At the mBEEF level, Ag2GaBSe2S2 in C2 shows a cell volume per atom of 21 Å^3/atom.
According to DFT (PBEsol), B7P2Bi3Sb2 in R3m, rhombohedral (pressure: 5 GPa) has a cell volume per atom of 16 Å^3/atom.
According to MS2, ordered ScAl0.5In0.5 in Fm-3m, cubic has a cell volume per atom of 21 Å^3/atom.
According to r²SCAN+D3(BJ), 3R-niobium disulphide (pressure: 4 GPa) has a cell volume per atom of 18 Å^3/atom.
According to DFT (r2SCAN), TiNbC2 in R-3m has a cell volume per atom of 11 Å^3/atom.
At the DFT (PBEsol) level, Sr2Bi2O7 in Imma, orthorhombic shows a cell volume per atom of 15 Å^3/atom.
At the PET-OMAD-S (machine-learned potential) level, CdZnSeTe in I212121, orthorhombic (pressure: 8 GPa) shows a cell volume per atom of 25 Å^3/atom.
According to DFT (r2SCAN), Pt7Zn12 in Pbam, orthorhombic has a cell volume per atom of 15 Å^3/atom. In experiments on it, the volume is 14.51 Å³/atom (diffraction).
At the PET-OMAD-S (machine-learned potential) level, BaSr3SeTe3 in Amm2, orthorhombic (under biaxial strain of -1% in the (010) plane) shows a cell volume per atom of 35 Å^3/atom.
At the DFT (r2SCAN) level, Mn3Sn2Ge in P6/mmm, hexagonal shows a cell volume per atom of 18 Å^3/atom.
At the DFT (r2SCAN) level, BaFe2S3 in Pm, monoclinic shows a cell volume per atom of 22 Å^3/atom. Measurements on BaFe2S3 (Cmcm) find a volume of 21.70 Å³/atom (diffraction).
According to DFT (r2SCAN), Ba2SrAl2SnO9 in P-3m1, trigonal (under biaxial strain of +1.5% in the (0001) plane) has a cell volume per atom of 13 Å^3/atom.
According to r²SCAN+rVV10, PbGe3Se4 in Pm, monoclinic has a cell volume per atom of 26 Å^3/atom.
At the DFT (r2SCAN) level, FeCo8Ir2 in C2/m, monoclinic shows a cell volume per atom of 12 Å^3/atom.
According to optB86b-vdW, CdSe in Fm-3m (-1% biaxial strain in the (001) plane) has a cell volume per atom of 23 Å^3/atom. As measured, unstrained CdSe (P63mc) has a volume of 28.05 Å³/atom (diffraction).
According to DFT (r2SCAN), ordered Ba0.5Sr1.5Si in Pmc21, orthorhombic has a cell volume per atom of 35 Å^3/atom.
At the BEEF-vdW level, Ta2Ru in P4/mmm, tetragonal shows a cell volume per atom of 17 Å^3/atom.
According to vdW-DF3-opt1, 9R-barium ruthenium trioxide has a cell volume per atom of 13 Å^3/atom. When it is measured, the volume is 13.78 Å³/atom (diffraction).
According to DFT (PBEsol), Li2CrBr4 in C2/m, monoclinic (under biaxial strain of +1.6% in the (010) plane) has a cell volume per atom of 23 Å^3/atom.
At the DFT (r2SCAN) level, orthorhombic platinum monogermanide shows a cell volume per atom of 16 Å^3/atom. Experiment gives it a volume of 16.08 Å³/atom (diffraction).
According to r²SCAN+U, Li6NiFe(CO3)2(PO4)2 in Pm, monoclinic has a cell volume per atom of 10 Å^3/atom.
According to DFT (r2SCAN), Ni4Ga3 in R-3, rhombohedral has a cell volume per atom of 12 Å^3/atom.
According to OFR2, TiAgAl3 in P3m1, trigonal (pressure: 5 GPa) has a cell volume per atom of 17 Å^3/atom.
According to r²SCAN+rVV10, Mg2Zr5O12 in P-1, triclinic has a cell volume per atom of 12 Å^3/atom.